Calculations on cubic CaF2 (Fm-3m, no. 225) ((001)-plane biaxial strain: -1%) with HSE06 hybrid DFT yield a calculated smallest direct gap of 9.812 eV. Experimentally, unstrained CaF2 (Fm-3m) has a smallest direct gap of 12.1 eV (far-UV reflectance).
With r2SCAN meta-GGA, we obtain for orthorhombic ReAl3 (Immm, no. 71) a volume of 14.5 Å³/atom.